Simulation summary

Crystal	Space group	Case	Functional	Remark	Result	experiment
AlSb	F-43m	at 3 GPa	PBEsol	without LO-TO splitting	top optical phonon 330 cm⁻¹	AlSb (F-43m) at ambient pressure: highest zone-centre phonon = 319 cm⁻¹ (infrared reststrahlen reflectivity)
K$_3$InPu$_2$O$_9$	P$\bar{3}$m1, no. 164	-	r²SCAN	-	effective density of valence states at 300 K 7.5e+20 per cm³; distance to the next valence band of its spin 0.03 eV; distance to the valence top of the other spin 0.92 eV	-
a-Si$_{11}$C$_{89}$ (ρ = 3.020 g/cm³)	-	-	r2SCAN+rVV10	a learned potential made the glass	Cahill-Pohl minimum thermal conductivity at 300 K 1.9 W/(m K); Cahill-Pohl minimum thermal conductivity at high temperature 4.3 W/(m K); longitudinal speed of sound 13.5 km/s; transverse speed of sound 8.15 km/s	-
CoPt$_3$O$_8$	R$\bar{3}$m, no. 166	-	r2SCAN+rVV10	-	volume 11.3 Å³ per atom	-
Er on AlAs(001)	-	-	r2SCAN with HSE06 band edges	this method failed a lab check: a barrier's change between two contacts on one III–V crystal; this method failed a lab check: a barrier's change between two nitrides or other such compounds on Si or Ge; 4f levels left out	electron barrier 0.25 eV; hole barrier 1.74 eV	-
BaSrMgAsP	Cmc2$_1$, no. 36	-	r2SCAN+rVV10	-	field gradient Vzz (As) -5.22 ×10²¹ V/m²; field gradient's asymmetry (As) 0.20; quadrupole coupling size (As) 39.2 MHz; highest NQR line (As) 19.7 MHz; field gradient Vzz (P) 2.79 ×10²¹ V/m²; field gradient's asymmetry (P) 0.66	-
YB	R$\bar{3}$m, no. 166	-	r2SCAN+rVV10	-	shear modulus 31.0 GPa; Young's modulus 82.7 GPa; Poisson ratio 0.34; density 4.85 g/cm³; hydrostatic bulk modulus 82.6 GPa; universal anisotropy index 13	-
BaPdInSn$_2$	-	slab model of the (100) surface, about 10 Å thick (on the ordered crystal's own axes), with Ga for the outermost In	HSE12s+SOC	-	computed band gap 0.00 eV	-
SrThAs$_2$	R$\bar{3}$m, no. 166	-	r2SCAN+rVV10 shifted to the HSE06 gap	-	refractive index at 589 nm (across c) 3.63; refractive index at 589 nm (along c) 3.13	-
CaAu$_2$SnSe$_4$	I222, no. 23	-	r2SCAN+rVV10	elastically unstable	elastic constant (C11) 61.3 GPa; elastic constant (C12) 11.3 GPa; elastic constant (C13) 28.0 GPa; elastic constant (C22) 50.4 GPa; elastic constant (C23) 15.3 GPa; elastic constant (C33) 29.3 GPa	-
ZrTi2Ru3	P4/mmm	-	r²SCAN	-	states at the Fermi level per eV per atom of its element (Zr 4d) 0.25; states at the Fermi level per eV per atom of its element (Ti 3d) 0.25; states at the Fermi level per eV per atom of its element (Ru 4d) 0.13	-
Cu2NiCl6	C2/m	-	r2SCAN+U	-	bulk modulus 15 GPa	-
Ca$_5$As$_3$F	I4/mcm, no. 140	mobile electrons	r2SCAN+SOC	-	highest power factor over relaxation time (with a coefficient of at least 100 microvolt per K, 300 K) 11 ×10¹⁰ W/(m K² s)	-
In$_2$Ga$_2$AsSbP$_2$	Pm, no. 6	at 1 GPa	HSE06	-	computed band gap 0.72 eV	-
BaAu2P4	Fddd	-	r²SCAN	without LO-TO splitting	top optical phonon 454 cm⁻¹	-
Ti$_8$In$_2$C$_3$N$_3$	P$\bar{3}$m1, no. 164	-	r²SCAN	-	shear modulus 138 GPa; Young's modulus 332 GPa; Poisson ratio 0.21; density 5.88 g/cm³; hydrostatic bulk modulus 188 GPa; universal anisotropy index 0.04	-
CmTc$_2$O$_8$	P$\bar{3}$m1, no. 164	-	HSE06	-	computed band gap 0.00 eV	-
double perovskite La$_2$MgZrO$_6$	-	at 600 K	r²SCAN	-	median free path (heat carriers) 23 nm; median speed (heat carriers) 3.1 km/s; median lifetime (heat carriers) 6.2 ps	-
Fr$_2$InGaI$_6$	Fm$\bar{3}$m, no. 225	-	r2SCAN+rVV10	-	energy of formation -1.04 eV per atom	-
LaPS	Pnma	at 600 K	r²SCAN	-	lattice thermal conductivity within one 100 nm grain (a) 1.9 W/(m K); lattice thermal conductivity within one 100 nm grain (b) 2.9 W/(m K); lattice thermal conductivity within one 100 nm grain (c) 1.1 W/(m K)	-
Hf4Fe3Cu	P4/mmm	-	r²SCAN	-	states at Fermi level with spin-orbit coupling 0.55 per eV per atom; cohesive energy with spin-orbit coupling 5.37 eV/atom	-
K2AlF5	P4/mmm	-	r²SCAN	-	field gradient Vzz (K) 1.46 ×10²¹ V/m²; field gradient's asymmetry (K) 0.18; quadrupole coupling size (K) 2.14 MHz; highest NQR line (K) 1.07 MHz; field gradient Vzz (Al) 2.61 ×10²¹ V/m²; field gradient's asymmetry (Al) 0.00	-
Ba$_2$MnTaO$_6$	I4/mmm, no. 139	-	r2SCAN+U	-	rms displacement along one axis at 298 K (Ba) 0.074 Å; rms displacement along one axis at 298 K (Mn) 0.065 Å; rms displacement along one axis at 298 K (Ta) 0.054 Å; rms displacement along one axis at 298 K (O) 0.081 Å	-
Mo$_2$TeSe$_2$S	P3m1, no. 156	mobile electrons	HSE06+SOC	-	Seebeck coefficient at 900 K (doping 1e+18 per cm³) 8 μV/K; Seebeck coefficient at 900 K (doping 1e+19 per cm³) 7 μV/K; Seebeck coefficient at 900 K (doping 1e+20 per cm³) -2 μV/K	-
K$_3$Ge(OH)S$_3$·H$_2$O	P$\bar{1}$, no. 2	$\mathrm{S_{Ge}}$	r2SCAN with HSE06 band edges	further charges may be stable	transition level above valence band (+2/0) 1.54 eV; transition level below conduction band (+2/0) 2.74 eV; transition level above valence band (0/-2) 2.83 eV; transition level below conduction band (0/-2) 1.44 eV	-
Cs3AsO4	Pnma	-	r²SCAN	-	elastic constant (C44) 14.6 GPa; elastic constant (C55) 13.0 GPa; elastic constant (C66) 16.0 GPa	-
NbIrCo	P6$_3$/mmc, no. 194	-	r²SCAN	-	density of states within about 0.2 eV of the Fermi level 0.746 states/eV per atom	-
amorphous Cu44Zr29Ni16B11	-	-	r²SCAN	a learned potential made the glass; this method failed its lab check	total thermal conductivity (100 K) 1.88 W/(m K); total thermal conductivity (150 K) 2.65 W/(m K); total thermal conductivity (200 K) 3.37 W/(m K); total thermal conductivity (250 K) 4.08 W/(m K); total thermal conductivity (400 K) 6.18 W/(m K); total thermal conductivity (500 K) 7.58 W/(m K)	-
Hf$_2$ZnAl$_3$	R$\bar{3}$m, no. 166	-	r²SCAN	-	reflectance (450 nm) 55 %; reflectance (550 nm) 58 %; reflectance (633 nm) 55 %; reflectance (650 nm) 54 %	-
TlMgCrF6	Ima2	-	r2SCAN+U shifted to the HSE06 gap	-	refractive index at 589 nm (along a) 1.58; refractive index at 589 nm (along b) 1.57; refractive index at 589 nm (along c) 1.58	-
Ba2Ca2SeSTe2	P-1, triclinic	(2,2) superlattice	r²SCAN	-	mean distance from S to its 6 nearest neighbours 3.114 Å	-
Sr$_2$RhPd$_3$Bi$_4$	P$\bar{4}$m2, no. 115	-	r2SCAN+rVV10	-	interband ε2 (0.5 eV) 72; interband ε2 (0.75 eV) 37; interband ε2 (1 eV) 29; interband ε2 (1.25 eV) 20; interband ε2 (1.5 eV) 14; interband ε2 (2 eV) 7.8	-